gold copper silicide AuCuSi<sub>2</sub> (space group P2/m), Si<sub>Cu</sub><sup>0</sup>, calculated in a cell of 32 atoms; vdW-DF2; density of states within about 0.4 eV of the Fermi energy: 0.220 states/eV per atom
ordered Ge<sub>0.5</sub>Si<sub>0.5</sub>O<sub>2</sub> (space group I-4); an optimally tuned hybrid with spin-orbit coupling; computed bandgap: 9.02 eV
Sr6Sn2NS (space group Fm-3m); r2SCAN+rVV10; ε<sub>2</sub> at 3 eV excluding the intraband (Drude) term: 12; ε<sub>2</sub> at 5 eV excluding the intraband (Drude) term: 2.9
Mg<sub>2</sub>ScIn intermetallic (space group P4/mmm); r2SCAN+SOC; density of states within about 0.2 eV of the Fermi energy: 0.530 states/eV per atom; mean Fermi velocity ⟨v<sub>F</sub>⟩: 5.855 10⁵ m/s
CH<sub>5</sub>B<sub>9</sub>Br<sub>5</sub>Cs (space group P4/nmm); r2SCAN and r2SCAN+rVV10; ε<sub>s</sub>: 4.0
KTa<sub>3</sub>MoSi<sub>8</sub>N<sub>16</sub> (0001) surface (space group P-6m2); r2SCAN; E<sub>vac</sub> − E<sub>VBM</sub>: 1.39 eV
Sr<sub>5</sub>Ag<sub>5</sub>Zn<sub>2</sub> intermetallic (space group C2/m); r2SCAN; formation energy from the elements: -0.24 eV per atom
nickel platinum selenide NiPtSe<sub>2</sub> (space group Pnnm), keeping the NiPdSe<sub>2</sub> lattice; PBEsol+DMFT; largest paramagnetic-state d-shell local moment at long times: 0.174 μB; largest instantaneous d-electron local moment: 1.028 μB; QP mass enhancement: 1.324
barium trisulfide (BaS<sub>3</sub>) (space group P2<sub>1</sub>2<sub>1</sub>2); r2SCAN and r2SCAN+rVV10; largest linear electro-optic coefficient: 0.50 pm/V; largest EO figure of merit n³r: 7.94 pm/V; highest n³r normalized by the relative permittivity in the field direction: 0.85 pm/V
cesium sodium scandium chloride CsNa<sub>2</sub>ScCl<sub>6</sub> (space group R3); PBEsol; lowest optical phonon frequency at Γ (imaginary shown as negative): 28.27 1/cm; mean electronic dielectric constant ε<sub>∞</sub>: 2.825; directionally averaged long-wavelength refractive index: 1.681; signed birefringence (n<sub>ε</sub> − n<sub>ω</sub>): -0.006
strontium chromium oxide Sr<sub>3</sub>Cr<sub>2</sub>O<sub>8</sub> (space group R-3m), -0.75% uniaxial strain parallel to [0001]; r2SCAN; lattice parameter along the a axis: 5.584 Å; unit cell dimension c: 20.11 Å; mass per unit volume: 4.541 g/cm^3; average nearest-neighbor distance ⟨d<sub>NN</sub>⟩: 1.881 Å; shortest O nearest-neighbour distance: 1.691 Å; longest center-to-vertex distance in the O coordination polyhedron: 1.712 Å [measured: unstrained Sr3Cr2O8 (trigonal R-3m): a = 5.562, c = 20.221 Å (single crystal, earlier single-crystal diffraction)]
BaSrAu4 (space group P6/mmm); r2SCAN; Sr NQCC (absolute value): 7.10 MHz; highest pure quadrupole resonance frequency of strontium: 1.18 MHz
Mn3RuGaSb5 (space group C2/m); r2SCAN+rVV10 (remark: the magnetic order is undecided); magnetic moment per atom: 1.04 μB/atom
Y<sub>6</sub>CrGe<sub>2</sub>S<sub>14</sub> (space group P1); r2SCAN; atomic volume: 21.1 Å³ per atom
Ti<sub>3</sub>Cu<sub>3</sub>SiGe<sub>2</sub> (space group P-62m), keeping the Sc<sub>3</sub>Cu<sub>3</sub>SiGe<sub>2</sub> lattice; r2SCAN+D3(BJ); density of states within about 0.2 eV of the Fermi energy: 0.862 states/eV per atom
TlOCN (space group Ima2); HSE06; computed bandgap: 3.41 eV
Se2O2F2 (space group C2); r2SCAN+rVV10; electron effective mass at 7° from the normal to the bc plane: 0.48 m_0; effective mass m<sub>n</sub>* for electrons 7° away from the c axis: 1.9 m_0; b-axis electron effective mass: 12 m_0
CdCrO4 (space group Cmcm); r2SCAN; C<sub>44</sub>: 25.1 GPa; C<sub>55</sub>: 36.0 GPa; C<sub>66</sub>: 21.4 GPa
Ba<sub>5</sub>Ga<sub>4</sub> intermetallic (space group C2/m); r2SCAN; atomic volume: 35.2 Å³ per atom
rock-salt gallium telluride (space group Fm-3m), -3% uniaxial strain parallel to [111]; HSE06; lowest optical phonon frequency at Γ (imaginary shown as negative): 69.06 1/cm
Ni<sub>2</sub>PtCu<sub>2</sub>Zn<sub>2</sub> intermetallic (space group C2/m); r2SCAN; ε<sub>2</sub> at 3 eV excluding the intraband (Drude) term: 10; ε<sub>2</sub> at 5 eV excluding the intraband (Drude) term: 6.8
palladium selenide Pd<sub>2</sub>Se<sub>3</sub> (space group Cmcm); r2SCAN+rVV10 (remark: without LO-TO splitting); maximum zone-center phonon frequency (no LO-TO splitting): 262 1/cm
Ni<sub>2</sub>Ge<sub>3</sub>O<sub>8</sub> (space group C2/m); r2SCAN+U; mass per unit volume: 5.79 g/cm^3; decomposition energy (negative if stable): 78 meV per atom
strontium lanthanum rhodium oxide Sr<sub>2</sub>LaRhO<sub>6</sub> (space group P2<sub>1</sub>/c); r2SCAN; mass per unit volume: 5.83 g/cm^3
Ba2MgAu4Ge3 (space group P-4m2); r2SCAN; electronic density of states N(E<sub>F</sub>) with SO coupling: 0.37 per eV per atom
ordered Hg<sub>0.2</sub>Cd<sub>0.8</sub>Se (space group P3m1), V<sub>Cd</sub>, Wyckoff 1b, x = 1/3, y = 2/3, z = 0.1, at the chemical potential limit most favourable to the defect; r2SCAN+rVV10 with HSE06 band edges; formation energy E<sub>f</sub> of the defect with charge +2 for a Fermi level at the top of the valence band: -0.03 eV; formation energy E<sub>f</sub> of the defect with charge +1 for a Fermi level at the top of the valence band: 0.74 eV; formation energy E<sub>f</sub> of the defect with charge 0 for a Fermi level at the top of the valence band: 0.81 eV; formation energy E<sub>f</sub> of the defect with charge -1 for a Fermi level at the top of the valence band: 1.85 eV; formation energy E<sub>f</sub> of the defect with charge -2 for a Fermi level at the top of the valence band: 2.17 eV
CrFe5Ni6 (space group C2/m); HISS (remark: doubtful: the cells may be in different spin or electronic states, so their differences needn't come from the stated change); density of states within about 0.4 eV of the Fermi energy: 0.305 states/eV per atom; DOS spin polarization near E<sub>F</sub>: -34.78 %; maximum atom-resolved spin moment: 3.378 μB
rubidium lithium neptunium telluride Rb<sub>2</sub>Li<sub>2</sub>NpTe<sub>4</sub> (space group C2/m); r2SCAN+rVV10; electron band mass: 5.40 m_0
ordered Sr<sub>0.25</sub>Ca<sub>0.75</sub>Se (space group Cmmm); r2SCAN+rVV10; square root of the per-axis mean-square displacement (MSD) of Sr at 298 K: 0.090 Å; square root of the per-axis mean-square displacement (MSD) of Ca at 298 K: 0.096 Å; square root of the per-axis mean-square displacement (MSD) of Se at 298 K: 0.091 Å
O<sub>0.6364</sub>La<sub>0.1818</sub>Si<sub>0.1818</sub> glass, Pt<sub>i</sub>, average over defect sites, E<sub>F</sub> − E<sub>VBM</sub> = 0 eV, fcc Pt reference; r2SCAN (remark: the same calculation in HSE06 failed its lab check; a learned potential made the glass); defect formation energy (q = +3): -1.51 eV; defect formation energy (q = +2): -1.31 eV; defect formation energy (q = +1): 0.95 eV; defect formation energy (q = 0): 2.50 eV; defect formation energy (q = -1): 6.43 eV
gallium nitride (GaN), F<sub>N</sub>-V<sub>Ga</sub>; r2SCAN; lowest energy found relative to the nearest-neighbour configuration for defects 3.23 Å apart in charge state -1: 1.68 eV; lowest energy found relative to the nearest-neighbour configuration for defects 3.73 Å apart in charge state -1: 2.00 eV; lowest energy found relative to the nearest-neighbour configuration for defects 3.74 Å apart in charge state -1: 2.02 eV; lowest energy found relative to the nearest-neighbour configuration for defects 4.54 Å apart in charge state -1: 1.94 eV
lithium tantalum oxide Li<sub>7</sub>TaO<sub>6</sub> (space group R3), Li–Ta antisite pair, charge: 0; r2SCAN; total energy change on exchanging the positions of two nearby atoms: 2.53 eV